Simulation summary

C54 titanium disilicide (Fddd, orthorhombic), -0.75% uniaxial deformation along [010] | r2SCAN | calculated band gap Eg 0.00 eV [measured: unstrained TiSi2 (Fddd): band gap 0 eV (a metal, no gap)]
orthorhombic Fe6 Ga3 Ge2 Mn3 (Cmcm, orthorhombic) | r2SCAN | calculated band gap Eg 0.00 eV
sphalerite (zinc monosulfide), -0.8% uniaxial deformation along [111] | mBJ | calculated band gap Eg 3.78 eV [measured: unstrained ZnS (zinc-blende, F-43m): band gap 3.67 eV (298 K, direct, optical absorption)]
trigonal Al1 Ba1 H1 Si1 (P3m1, trigonal) | PBE+D3 | calculated band gap Eg 0.82 eV
InGaS2 (P63mc) | G0W0 with spin-orbit coupling | calculated band gap Eg 2.41 eV
orthorhombic sodium iodate (Pnma, orthorhombic) | r2SCAN | calculated band gap Eg 4.19 eV
tetragonal Cd1 Sb2 Si1 (I-42d, tetragonal) | HSE06 | calculated band gap Eg 0.95 eV
Sr2O(CO3) (Amm2) | r2SCAN | calculated band gap Eg 2.68 eV
B1 titanium(IV) carbide, (001)-plane biaxial strain: +2.4%, cell clamped out of plane | PBEsol | calculated band gap Eg 0.00 eV
trigonal C2 Si1 Zr1 (P3m1, trigonal), ordering with P3m1 symmetry, 12% of pairs unlike | PBE | calculated band gap Eg 0.62 eV
orthorhombic diantimony trisulfide (Pna21, orthorhombic) | HSE06 | calculated band gap Eg 2.01 eV [measured: Sb2S3 (Pnma): band gap 1.7 eV (0 K)]
lambda-manganese(IV) oxide | B3LYP | calculated band gap Eg 3.72 eV [measured: MnO2 (P42/mnm): band gap 0.26 eV (powder)]
NaCl-type calcium monotelluride, under 4 GPa | GW (G₀W₀@PBE) | calculated band gap Eg 2.40 eV [measured: CaTe (Fm-3m) at ambient pressure: optical gap 4.1 eV]
Li3H(OH)2 (P21/m) | HSE06 | calculated band gap Eg 5.22 eV
rhombohedral Cd1 Ni3 Zn2 (R3m, rhombohedral) | r2SCAN | calculated band gap Eg 0.00 eV
orthorhombic Be3 Cu1 Na2 P3 (Imm2, orthorhombic) | r2SCAN+rVV10 | calculated band gap Eg 0.75 eV